| crystal | symmetry | system | method | mean atomic volume [Å³/atom] | observed |
|---|---|---|---|---|---|
| Y-Mn-Rh compound YMnRh | Imma, no. 74 | - | r²SCAN | 18 | - |
| sodium cobalt oxide (Na3Co2O5) | C2, no. 5 | - | r2SCAN+U | 10 | - |
| Li-Tl compound Li2Tl | Cmcm, no. 63 | - | r²SCAN | 19 | - |
| Zr2CdZnAl4 | P4/mmm | - | r²SCAN | 18 | - |
| Re-Co-Ir compound ReCoIr6 | P4/nmm, no. 129 | - | r²SCAN | 14 | - |
| sodium iron oxide (Na3Fe6O10) | Pna21, no. 33 | - | r2SCAN+U | 14 | - |
| SrCaSe2 | R-3m | - | r²SCAN | 28 | - |
| zinc-blende AlP | F-43m | +1.2% biaxial strain in the (001) plane | GGA-PBEsol | 21 | - |
| radium lanthanum rhenium oxide (Ra2LaReO6) | Fm-3m, no. 225 | - | HSE | 16 | - |
| cassiterite (stannic oxide) | - | +1.5% biaxial strain in the (001) plane | PET-MAD-S 1.6 (machine-learned potential) | 12 | unstrained SnO2 (P42/mnm): volume = 11.92 Å³/atom (diffraction) |
| NaNbSi2O7·3H2O | P1, no. 1 | - | r²SCAN | 10 | - |
| Ra2BaWO6 | Fm-3m | - | HSE | 18 | - |
| lead mercury telluride (Pb2HgTe3) | P-3m1, no. 164 | - | GGA-PBEsol | 31 | - |
| CsMn2F6 | P41212 | - | r2SCAN+rVV10 | 16 | - |
| PtSbTe | P213, no. 198 | - | r²SCAN | 24 | - |
| ordered Ga0.75Al0.25P | P-4m2, no. 115 | - | PET-OMAD-S (machine-learned potential) | 20 | - |